Computed values

natroxalate (sodium ethanedioate), electrons; r²SCAN + spin-orbit coupling; thermopower at 600 K for a doping level of 1e+18 cm⁻³: -722 uV/K; thermopower at 600 K for a doping level of 1e+19 cm⁻³: -524 uV/K; thermopower at 600 K for a doping level of 1e+20 cm⁻³: -327 uV/K; thermopower at 600 K for a doping level of 1e+21 cm⁻³: -143 uV/K
BaMn2Sb2 in I4/mmm; r²SCAN+rVV10, corrected for spin-orbit coupling; computed E_gap: 0.40 eV; vs experiment: band gap 0.41 eV (tetragonal ThCr2Si2-type, four-probe electrical resistivity)
cubic MgCd3Se4 in P-43m, no. 215; r2SCAN; largest eigenvalue of κ_lat (r2SCAN, phonon BTE, T = 300 K): 5.31 W m-1 K-1
CH5O3P in P21/c; HSE06; computed E_gap: 8.12 eV